crystal  space group  system  method  remark  result  experiment
KNO3  R3m  CB electrons  r2SCAN+SOC  -  Seebeck coefficient at 900 K (doping 1e+18 per cm³) -776 μV/K; Seebeck coefficient at 900 K (doping 1e+19 per cm³) -578 μV/K; Seebeck coefficient at 900 K (doping 1e+20 per cm³) -380 μV/K; Seebeck coefficient at 900 K (doping 1e+21 per cm³) -188 μV/K  -
LuSi2  Cmcm  -  r2SCAN, for the best-conducting or the mean polarisation  above a zero of ε1 at 1.81 eV that is too damped to count  energy of the lowest plasmon for the best-conducting or the mean polarisation 16.65 eV  -
ZnSnAsP  Cc  at 300 K  r²SCAN  -  lattice thermal conductivity 22 W/(m K); isotopically pure lattice thermal conductivity 23 W/(m K); lattice thermal conductivity in 100 nm grains 6.4 W/(m K); lattice thermal diffusivity 14 mm²/s; isochoric heat capacity 1.60 MJ/(m³ K); heat capacity weighted anharmonic linewidth percent of frequency 0.84  ZnSnAsP (alloy, I-42d): thermal conductivity 2.3 W/(m K) (300 K, flash thermal diffusivity)
Hf2ScN  P6_3/mmc  -  r²SCAN  without LO-TO splitting  highest zone-center phonon 477 cm-1  -
CsRbH2Cl4  I422  at 0.5 GPa  LDA  -  electron effective mass 0.41 m_e  -
cubic double perovskite Ba2BiTaO6  -  -  GW (G0W0 from r2SCAN)  -  theoretical least direct gap 4.10 eV; quasiparticle weight at valence top 0.78; quasiparticle weight at conduction bottom 0.81; theoretical band gap with spin-orbit coupling 3.42 eV; theoretical least direct gap with spin-orbit coupling 3.42 eV  Ba2BiTaO6 (R-3): band gap 3.2 eV (film, 40 nm, optical absorption)
Na2Se5  C2/m  -  r²SCAN  -  density 4.122 g/cm³; mean distance to the nearest neighbour 2.604 Å; lattice constant a 9.338 Å; lattice constant b 7.960 Å; lattice constant c 5.178 Å; β of the conventional cell 112.7 °  -
CsRbPdSe2  C2/m  C2/m order with 43% unlike pairs  PBEsol  -  energy relative to the C2/m order with 71% unlike pairs -2.315 meV/atom  -
Pt2Al3  P-3m1  -  r²SCAN  -  vibrational free energy (50 K) 39 meV/atom; vibrational free energy (100 K) 36 meV/atom; vibrational free energy (200 K) 21 meV/atom; vibrational free energy (298 K) -5 meV/atom; vibrational free energy (600 K) -124 meV/atom; vibrational free energy (1000 K) -341 meV/atom  -
AlSe  P-6m2  -  r2SCAN+rVV10  -  mean Bader basin volume (Al) 9.5 Å³; mean Bader basin volume (Se) 37.2 Å³  -
RbNaLaBr5  C2/c  -  r2SCAN+rVV10  -  formation energy -2.02 eV/atom  -
SrAg2Au  R3m  -  r²SCAN  -  nearest neighbours (Ag–Ag) 2.78 Å; nearest neighbours (Ag–Au) 2.79 Å; nearest neighbours (Sr–Ag) 3.15 Å  -
Cs2LiFeBr6  Fm-3m  -  r2SCAN+U+rVV10  -  formation energy -1.48 eV/atom  -
BaHfWN4  P2_1/m  -  r²SCAN  -  energy above hull 72 meV/atom; cohesive energy 6.22 eV/atom; density 7.81 g/cm³; formation energy with spin-orbit coupling -1.137 eV/atom  -
BaSrHgSb2  Cmc2_1  -  r²SCAN  -  formation energy -1.02 eV/atom  -
Pb2Se5  P1  -  r2SCAN+rVV10  -  energy above hull 88 meV/atom; cohesive energy 3.11 eV/atom; density 6.95 g/cm³; formation energy with spin-orbit coupling -0.235 eV/atom  -
non-crystalline Si21B35C44 (at.%, 2.629 g/cm3)  -  -  r2SCAN with HSE06's shift  a learned potential made the glass; this method failed a lab check: refractive index  refractive index at 633 nm 2.982  -
Ba2ZnGa3Ge4  P-4m2  -  r²SCAN  -  volume 22.6 Å³/atom  -
Cs2Pt(CN)4Br2  C2/c  -  r2SCAN shifted to the HSE06 gap  -  refractive index at 589 nm (at 6° from a) 1.74; refractive index at 589 nm (nearly perpendicular to the ab plane) 1.82; refractive index at 589 nm (along b) 1.90  -
Rb2MnF4  I4/mmm  -  LDA+U  -  magnetic moment 0.71 μB/atom  -
InAl2CrS6  C2/c  -  r²SCAN  -  elastic constant (C44) 47.2 GPa; elastic constant (C55) 40.8 GPa; elastic constant (C66) 35.7 GPa; elastic constant (C15) 4.1 GPa; elastic constant (C25) 9.6 GPa; elastic constant (C35) -9.4 GPa  -
HfNb2Te4Se2  P3m1  -  r2SCAN+rVV10  -  magnetisation 0.085 T; spin polarisation at Fermi level -8 %  -
SrLaMgTaO6  Pc  substitutional Li impurity at the Sr site (LiSr)  r2SCAN with HSE06 band edges  -  transition level above valence band (0/-1) 1.10 eV; transition level below conduction band (0/-1) 4.70 eV  -
Ta4NbW  C2/m  -1.6% biaxial strain in the (010) plane  PBEsol  -  lowest optical phonon at the zone centre (negative if imaginary) 111.8 cm⁻¹  -